With SOGGA, we obtain for orthorhombic Nb-Ni compound NbNi₂ (Immm, no. 71) (under +1.2% shear between [001] and [100]) a density of states within about 0.2 eV of the Fermi level of 0.722 states/eV per atom, a mean Fermi velocity of 3.974 10⁵ m/s, an energy relative to the unstrained cell of 0.297 meV/atom and a shear stress of 0.627 GPa.
With r2SCAN meta-GGA, we obtain for the (0 1 0) facet of orthorhombic BaZn₂O₃ (barium zinc oxide) (Cmc2₁, no. 36) a surface ionization energy of 4.75 eV.
Calculations on hexagonal BiSc₃N₂ (bismuth scandium nitride) (P6₃/mmc, no. 194) with r2SCAN meta-GGA yield a unscreened plasma energy of free electrons of 4.81 eV, a least unscreened plasma energy over polarisations of 2.60 eV, a lowest plasmon of 6.46 eV, a plasmonic quality −ε1/ε2 at 633 nm of 0.44, a sunlight absorbed by an opaque piece of 41 % and a daylight through a 10 nm film of 43 %.
With r2SCAN meta-GGA, we obtain for tetragonal Ca-Sc-Ga compound CaSc₂Ga₃ (P4/mmm, no. 123) a unscreened plasma energy of free electrons of 3.75 eV, a least unscreened plasma energy over polarisations of 2.37 eV, a lowest plasmon of 13.66 eV, a sunlight absorbed by an opaque piece of 41 %, a daylight through a 10 nm film of 21 % and a width of hyperbolic range of 0.15 eV.
Calculations on tetragonal CsMg₂GaSe₄ (cesium magnesium gallium selenide) (I4̄2m, no. 121) with r2SCAN+D3(BJ)-ATM yield an energy of formation of -1.16 eV/atom.
With r2SCAN meta-GGA, we obtain for FeTi/amorphous Al₂O₃ (remark: a learned potential made the glass; this method failed a lab check: effective work function on HfO₂) an effective work function of 3.539 eV.
With HSE06+SOC, we obtain for holes in Ag2SnSeS2 (Cmc21) a highest power factor over relaxation time (300 K) of 13 ×10¹⁰ W/(m K² s), a highest power factor over relaxation time (600 K) of 32 ×10¹⁰ W/(m K² s) and a highest power factor over relaxation time (900 K) of 47 ×10¹⁰ W/(m K² s).
Calculations on β-hafnium metal with MS0 yield a volume of 21.2 Å³/atom. In the lab, Hf (P63/mmc) shows a volume of 22.35 Å³/atom (diffraction).